At the r2SCAN+rVV10 level, F3Sb in P212121 shows a volume of 15 Å³ per atom. As measured, F3Sb (Ama2) has a volume of 16.76 Å³/atom (diffraction).
According to HSE06, BiO2Tl in P2 has a volume of 21 Å³ per atom.
At the r²SCAN level, AsCo2Sc in Fm-3m shows a volume of 13 Å³ per atom.
According to PBEsol, AsB2N in P-4m2 (uniaxially strained by -1.5% along [110]) has a volume of 9 Å³ per atom.
At the PBE level, B4SbP3 in P-43m shows a volume of 13 Å³ per atom.
At the PET-OMAD-S (machine-learned potential) level, chalcopyrite AgGaTe2 shows a volume of 30 Å³ per atom. When it is measured, the volume is 29.51 Å³/atom (diffraction).
According to PBEsol, Al2Si2Sr in P-3m1 has a volume of 22 Å³ per atom.
At the r2SCAN+rVV10 level, AgO6V2 in P-1 shows a volume of 11 Å³ per atom.
According to PBE, GaAl2N3 in P3m1 has a volume of 11 Å³ per atom.
According to PBEsol, Na5O12P3Si in R32 has a volume of 11 Å³ per atom.
According to PBE, OSr4Te3 in Pm-3m has a volume of 34 Å³ per atom.
According to r²SCAN, Ni2Ga3 in P-3m1 (-1% biaxial strain in the (0001) plane) has a volume of 13 Å³ per atom. Experimentally, unstrained Ni2Ga3 (P-3m1) has a volume of 13.89 Å³/atom (diffraction).
According to LDA, BiI in Fm-3m has a volume of 35 Å³ per atom. In experiments on BiI (C2/m), the volume is 39.78 Å³/atom (diffraction).
At the r²SCAN level, F6FeGa in P21/c shows a volume of 12 Å³ per atom.
According to r2SCAN+D4, ClSSc in Pmmn has a volume of 23 Å³ per atom.
According to r2SCAN+U+rVV10, O5V2 in P4/n has a volume of 12 Å³ per atom. As measured, O5V2 (Pmmn) has a volume of 12.65 Å³/atom (diffraction).